In the gas phase, yttrium (Y) has an ionization energy of 6.22 eV as a free atom. Zirconium (Zr)'s ionization energy is 6.63 eV. What is the ionization energy of niobium (Nb)? It is 6.76 eV. In the gas phase, molybdenum (Mo) has an ionization energy of 7.09 eV as a free atom.